AgMg2GaS4 (I-42m) by a hybrid's calculation of manganese's light (HSE06 ΔSCF on r²SCAN+U's structure, scaled to measurement) → Eem(Mn²⁺) 2.057 eV